DFT results

monoclinic KGdBr₄ (potassium gadolinium bromide) (space group P2/m) | r2SCAN+rVV10 | E_exf 9.1 meV/Å^2
monoclinic K₂TcO₃ (potassium technetium oxide) (space group C2/m) | r²SCAN | average volume per atom 14.2 Å³/atom
orthorhombic Eu-Pd-Ga-Sn compound EuPdGaSn (space group Cmc2₁) | r²SCAN | heat of formation -0.73 eV per atom
hexagonal VB₂ | PET-OMAD-S (machine-learned potential) (remark: without LO-TO splitting) | ω_max(Γ) 930 cm⁻¹
WC-type HfS | r²SCAN | spectral bandwidth of optical hyperbolicity 0.00 eV | CIE 1976 a,b chroma 4 | CIE L* 75 | CIELAB a* 1 | CIELAB yellow-blue coordinate b* 4 | solar absorptance of a flat surface 53 %
Li5Ir2Sn (space group Pn-3m) | r²SCAN | heat of formation -0.22 eV per atom
EuCr2Si2B (space group P4/mmm) | GGA-PBE | net spin moment 0.98 μB/atom
hexagonal Ce-Rh-Ga compound CeRh₃Ga₂ (space group P6/mmm) | GGA-PBE | density 9.35 g/cm³ | decomposition energy (negative if stable) -32 meV atom⁻¹ | cohesion energy 5.22 eV per atom | density of states at the Fermi level 1.13 per eV per atom
monoclinic FeIBr₂ (space group C2/c) | r²SCAN | density 4.99 g/cm³ | cohesion energy 2.62 eV per atom
FeB-type TiSi (space group Pnma) | LDA | density of states N(E) averaged over approximately EF ± 0.2 eV 0.303 states/eV per atom
BaPd4PtAs3 (space group Cmcm) | r²SCAN | net spin moment 0.00 μB/atom
zinc-blende ZnS (space group F4̄3m), uniaxially strained by +1.5% along [001] | PET-OMat-S (machine-learned potential) | lattice thermal conductivity at 300 K, averaged over x, y and z 32.32 W m⁻¹ K⁻¹ | κ_lat ⊥ c at 300 K 31.39 W m⁻¹ K⁻¹ | lattice thermal conductivity parallel to c (300 K) 34.18 W m⁻¹ K⁻¹ | average κL at 300 K (isotopically pure) 35.77 W m⁻¹ K⁻¹; vs measured: unstrained ZnS (cubic, F-43m): thermal conductivity 0.27 W/(cm K) (300 K); unstrained ZnS (sphalerite, F-43m): thermal conductivity 26.6 W/(m K); unstrained ZnS (zincblende, F-43m): thermal conductivity 26.4 W/(m K) (273 K, mineral)
tetragonal NaTcO₄ (sodium technetium oxide) (space group P4/nbm) | r²SCAN | density 3.10 g/cm³ | decomposition energy (negative if stable) 128 meV atom⁻¹ | cohesion energy 4.77 eV per atom
orthorhombic Sb₂Se₃ (space group Pnma), 2D sheet, 1 monolayer | PBEsol+D3 | cleaving energy 0.70 J/m^2
hcp Os, at 6 GPa | GGA-PBE | second-order elastic constant C13 245.7 GPa | second-order elastic constant C33 876.1 GPa | second-order elastic constant C44 264.6 GPa | Poisson's ratio νH in the Hill approximation 0.242 | polycrystalline longitudinal sound velocity 5.970 km/s | aggregate shear-wave velocity VS 3.483 km/s; vs measured: Os (P63/mmc) at ambient pressure: C13 217.8 GPa (single crystal, 300 K), C33 819.9 GPa (single crystal, 300 K), C44 259.2 GPa (single crystal, 300 K), Poisson's ratio 0.24 (293 K), longitudinal speed of sound 5750 m/s (polycrystal, 293 K); Os (hcp, P63/mmc) at ambient pressure: transverse speed of sound 3340 m/s
orthorhombic PbZrS₃ (lead zirconium sulfide) (space group Pnma), gap: HSE06, wavelength: 589, thickness: 500 | r2SCAN with independent particles and HSE06's gap | spread in the absorption edge across light polarizations 0.02 eV | α(589 nm) 4.20 per μm | theoretical maximum solar cell efficiency for a film 500 nm thick 19.9 % | IPA optical dielectric constant 10.06